{"formula": "AgMgRhF6", "sg": "P-31c", "case": "electrons", "xc": "HSE06 with spin–orbit coupling", "remark": "The electrons are so heavy that they may hop rather than move in bands, which the calculation assumes", "S (600 K, doping 1e+18 cm⁻³) [μV/K]": -834, "S (600 K, doping 1e+19 cm⁻³) [μV/K]": -636, "S (600 K, doping 1e+20 cm⁻³) [μV/K]": -437, "S (600 K, doping 1e+21 cm⁻³) [μV/K]": -238}
{"formula": "NiCoSb", "sg": "No. 129", "xc": "r2SCAN with spin–orbit coupling", "MAE per unit volume [MJ/m³]": 1.29, "anisotropy energy E_ani [meV per magnetic atom]": 0.37}
{"formula": "Ir3Zn", "sg": "P-6m2", "case": "on the lattice of Co3Zn", "xc": "PBEsol", "lowest optical phonon frequency at Γ (imaginary shown as negative) [cm⁻¹]": 106.6}
{"formula": "SnAu3Ca2", "sg": "No. 25", "xc": "r2SCAN", "shear modulus G [GPa]": 22.7, "modulus of elasticity in tension [GPa]": 60.9, "Poisson's ratio": 0.34, "ρ [g/cm^3]": 9.39, "B [GPa]": 54.9, "AU": 0.99}
{"formula": "Au5MgCa", "sg": "No. 119", "xc": "PBEsol with spin–orbit coupling", "electrical resistivity at 300 K [uOhm cm]": 18}
{"formula": "Fe5Ti", "sg": "No. 216", "case": "5 GPa", "xc": "r2SCAN", "remark": "doubtful", "volume per atom [Å^3/atom]": 12}
{"formula": "Hf3Rh2Ir", "sg": "P-3m1", "xc": "r2SCAN", "real part of the dielectric function at 633 nm": -5.0, "Im(ε) at 633 nm": 7.6}
{"formula": "(0 0 1)-oriented Bi5Y4Ca surface", "sg": "No. 71", "case": "top layer half a plane of CaBi, then Y", "xc": "r2SCAN+rVV10", "work function [eV]": 4.3}
{"formula": "(1 0 -1)-oriented Au3MgSr3 surface", "sg": "No. 12", "xc": "r2SCAN", "work function [eV]": 2.8}
{"formula": "Tl-2212 (Tl2Cu2CaBa2O8)", "case": "+2.4% [100] uniaxial strain, lateral dimensions fixed", "xc": "r2SCAN", "computed electronic band gap [eV]": 0.0}
{"formula": "MoLa2MgO6", "sg": "No. 148", "case": "neutral vacancy on the La sublattice (VLa), 30-atom supercell, referenced to the pure elements", "xc": "r2SCAN+D3(BJ)-ATM", "remark": "doubtful: it includes the strain energy of another functional's geometry", "formation energy E_f [eV]": 5.4}
{"formula": "Sr2GaUO6", "sg": "P21/c", "xc": "r2SCAN+U", "⟨V_Bader⟩(Sr) [Å^3]": 16.3, "⟨V_Bader⟩(Ga) [Å^3]": 7.1, "⟨V_Bader⟩(U) [Å^3]": 14.7, "⟨V_Bader⟩(O) [Å^3]": 13.5}
{"formula": "Li2KSbS4", "sg": "No. 121", "xc": "HSE06", "lowest optical phonon frequency at Γ (imaginary shown as negative) [cm⁻¹]": 88.50}
{"formula": "Cs5IO6", "sg": "No. 12", "xc": "r2SCAN", "density-of-states mass of conduction electrons [m0]": 0.47, "CB effective density of states at 300 K [cm⁻³]": 8e+18, "energy separation to the next conduction band [eV]": 1.85, "hole effective mass mp* [m0]": 6.1, "hole density-of-states effective mass [m0]": 11, "effective DOS Nv (T = 300 K) [cm⁻³]": 8.5e+20}
{"formula": "D019 Co3W", "sg": "No. 194", "xc": "r2SCAN", "Co spin moment magnitude (with SOC) [Bohr magnetons]": 1.12}
{"formula": "Ir4Si5", "sg": "No. 116", "xc": "r2SCAN", "n(Ir 5d) per atom summed over filled states": 8.1, "occupied Ir 5d band centre relative to the VBM [eV]": -4.09, "n(Si 3p) per atom summed over filled states": 2.6, "occupied Si 3p band centre relative to the VBM [eV]": -4.75}
{"formula": "Ca2CdN2", "sg": "I4/mmm", "xc": "r2SCAN shifted to the HSE06 gap", "refractive index extrapolated to infinite wavelength": 2.54, "high-frequency dielectric constant": 6.43, "optical constant n at 589 nm": 2.93, "optical anisotropy Δn in the long-wavelength limit": 0.586, "birefringence (λ = 589 nm)": 0.861, "direct-transition absorption onset at α = 1 × 10⁴ cm⁻¹ [eV]": 2.07}
{"formula": "rubidium iodate", "sg": "No. 160", "xc": "PBEsol", "lowest optical phonon frequency at Γ (imaginary shown as negative) [cm⁻¹]": 81.15}
{"formula": "BiRhS2", "sg": "R-3m", "xc": "r2SCAN", "remark": "metallic, and in good metals electrons carry most of the heat", "B/G": 3.80, "longitudinal acoustic velocity [km s⁻¹]": 4.14, "speed of sound (transverse waves) [km s⁻¹]": 1.83, "average sound speed v_avg [km s⁻¹]": 2.06, "ΘD [K]": 220, "minimum lattice thermal conductivity κ_min [W/m·K]": 0.56}
{"formula": "Bi2Sb4S4Te5", "sg": "Cm", "case": "sheet, 1 layer", "xc": "PBEsol+D3", "valence band maximum below the vacuum level [eV]": 5.1}
{"formula": "lithium hydroxide", "sg": "No. 129", "xc": "r2SCAN+rVV10", "energy spacing of the two uppermost valence bands [eV]": 0.00}
{"formula": "Al2CaTe4", "sg": "No. 66", "xc": "PET-OMAD-S (machine-learned potential)", "ΔEf [eV per atom]": -0.8}
{"formula": "WPbLiF8", "sg": "No. 82", "xc": "r2SCAN+U", "W spin moment magnitude (with SOC) [Bohr magnetons]": 0.50, "total spin mag. moment incl. SO coupling [μB per formula unit]": 0.99}
{"formula": "In0.1875Al0.8125As/Al0.8125Ga0.1875As heterojunction, (001) orientation, at the in-plane lattice constant of GaP0.5Sb0.5", "xc": "HSE06 with spin–orbit coupling", "ΔEc (second layer relative to the first layer) [eV]": -0.069, "ΔEv (first layer relative to the second layer) [eV]": -0.056, "computed band gap of the first layer [eV]": 1.930, "computed band gap of the second layer [eV]": 1.805}
{"formula": "BiTlMgCl6", "sg": "No. 149", "xc": "rMS-RPBEl", "computed lowest direct bandgap [eV]": 4.036}
{"formula": "chalcopyrite copper aluminum ditelluride", "experimental value": "band gap = 2.18 eV (single crystal, 80 K, absorption edge from transmission and reflection)", "xc": "WC", "computed lowest direct bandgap [eV]": 1.086}
{"formula": "zirconia", "sg": "No. 61", "experimental value": "ZrO2 (phase not stated): refractive index = 2.19 (average index), refractive index = 2.19", "xc": "r2SCAN shifted to the HSE06 gap", "refractive index na at 589 nm": 2.05, "refractive index for 589 nm light polarised parallel to the b-axis": 2.08, "refractive index nc at 589 nm": 2.06}
{"formula": "Al5As3S3", "sg": "No. 25", "xc": "G0W0 from r2SCAN, with spin-orbit coupling where it matters, at 300 K", "DOS mass of holes mdh from G0W0 quasiparticle bands [m0]": 1.05}
{"formula": "AlTlCs2Cl6", "sg": "No. 225", "case": "(111) in-plane biaxial strain of -0.75%", "xc": "DD-PBE0", "computed lowest direct bandgap [eV]": 6.382}
{"formula": "In2PSb", "sg": "Amm2", "case": "(110) surface, 9.1 Å film", "xc": "N12", "work function [eV]": 4.1}
{"formula": "PtPd3Ca2As4", "sg": "No. 115", "xc": "r2SCAN", "hyperbolic bandwidth [eV]": 0.00, "average imaginary part of the interband relative permittivity (800–2500 nm)": 41}
{"formula": "ZnBeGe2As4", "sg": "No. 82", "case": "C on the As site (CAs)", "xc": "HSE06", "(-/0) defect level above the top of the valence band [eV]": 0.03, "(-/0) defect level below the bottom of the conduction band [eV]": 1.28}